Calculated properties

formula, symmetry, case, theory, remark, result, lab value
ZrGeTe, No. 129, -, r²SCAN+rVV10, -, V/N 23 Å³ per atom, volume 21.42 Å³/atom (diffraction)
AuI, No. 129, -, DFT-HSE06, -, computed E_gap 1.0 eV, -
LiMnO2, Pmmn, -, DFT-HSE06, -, computed E_gap 3.3 eV, -
Y2Au2Bi, No. 127, -, r²SCAN+rVV10, -, absorptive part of the interband relative permittivity at 0.5 eV 35; absorptive part of the interband relative permittivity at 0.75 eV 39; absorptive part of the interband relative permittivity at 1 eV 41; absorptive part of the interband relative permittivity at 1.25 eV 32; absorptive part of the interband relative permittivity at 1.5 eV 28; absorptive part of the interband relative permittivity at 2 eV 20, -
ScTlSSe, P-6m2, -, SevenNet-l3i5 (machine-learned potential), without LO-TO splitting, highest optical phonon frequency at Γ 312 cm⁻¹, -
MnAg2Au, No. 139, -, r²SCAN with spin–orbit coupling, -, μ_orb of Ag (spins ∥ a) 0.004 Bohr magnetons; μ_orb of Au (spins ∥ a) 0.023 Bohr magnetons, -
KErW2O8, C2/c, at 300 K, DFT-r2SCAN, -, third-order anharmonic force in classically sampled thermal configurations as a percent of the harmonic force 14; percent 4-phonon contribution to τ⁻¹ of heat-carrying phonons 10; percentage of κ_lat carried by phonon coherences 13, -
Li3Ga2BTe2S4, No. 122, -, DFT-r2SCAN, -, magnetization M 0.0 μB/atom, -
CoNiPt, No. 11, -, DFT-r2SCAN, -, g(EF) 0.95 per eV per atom, -
In2TeS2, No. 109, "neutral Te-site vacancy, tellurium-rich environment", r²SCAN+rVV10, -, unrelaxed E_form 2.38 eV; change in total magnetic moment 0.0 Bohr magnetons, -
MgZrRhZn, No. 216, -, DFT-PBEsol, -, softest optical mode frequency at q = 0 (negative if unstable) 102.9 cm⁻¹; λep 0.602; average distance an electron travels between collisions at 300 K 2.985 nm, -
Rb4Al3In3, No. 44, -, GW (G₀W₀@HSE06), -, computed E_gap 0.5 eV, -